compound	symmetry	case	theory	result	experiment
ice XI (H2O)	-	-	r2SCAN	density 0.98 g/cm³; energy above competing phases -351 meV/atom; cohesive energy 3.55 eV/atom	density = 0.92 g/cm³ (ice XI (orthorhombic)); H2O (hexagonal, P63/mmc): cohesive energy = 3.3365 eV per atom (0 K)
Mo3Sb4Te2S6	P-6m2	-	PBEsol	density 6.19 g/cm³; states at Fermi level 0.32 per eV per atom	-
MgTiN2	Pmmn	-	r2SCAN	density 3.58 g/cm³; energy above competing phases 38 meV/atom; cohesive energy 5.52 eV/atom	-
MgS	Pm-3n	-	r2SCAN	density 1.68 g/cm³; cohesive energy 3.88 eV/atom	MgS (Fm-3m): density = 2.68 g/cm³ (pycnometry), cohesive energy = 4.04 eV per atom (with the zero-point energy taken out)
U2Os6B	Fm-3m	-	r2SCAN	density 19.87 g/cm³; cohesive energy 7.62 eV/atom; states at Fermi level 0.497 per eV per atom	-
Cu3AsS4	Pmn21	-	r2SCAN	density 4.52 g/cm³; cohesive energy 3.58 eV/atom	density = 4.45 g/cm³ (enargite)
CuCl	F-43m	no spin	r2SCAN	density 1.60 g/cm³; cohesive energy 2.88 eV/atom	CuCl (nantokite, F-43m): density = 4.136 g/cm³ (298 K)
LiB3	I-4m2	-	r2SCAN	density 2.10 g/cm³; energy above competing phases 143 meV/atom; cohesive energy 5.17 eV/atom	-
W2FeNiB2	Pmn21	no spin	r2SCAN	density 13.70 g/cm³; cohesive energy 6.58 eV/atom; states at Fermi level 0.336 per eV per atom	-
Tl4Ba3S5	P-3m1	-	r2SCAN+rVV10	density 6.18 g/cm³; energy above competing phases 12 meV/atom; cohesive energy 4.04 eV/atom	-
Cs3FeBr5	I4/mcm	-	r2SCAN+U	density 3.92 g/cm³; energy above competing phases -7 meV/atom	-
Ac3GaN	Pm-3m	-	r2SCAN+rVV10	density 8.69 g/cm³; cohesive energy 4.65 eV/atom; states at Fermi level 0.404 per eV per atom	-